DFT results

Formula, Space group, System, measured, Theory, Calculated energy gap [eV]
OsSb2, #58, on the r2SCAN structure, "optical gap = 0.21 eV (at 298 K, by diffuse reflectance)", DFT-HSE06, 0.82
ZrCu4Al, #216, -, -, DFT-r2SCAN, 0.00
Sc2InS(11-20) surface, #166, 5.3 Å film, -, DFT-HSE06, 0.00
Sn2CdBi2, #139, -, -, DFT-HSE06, 0.00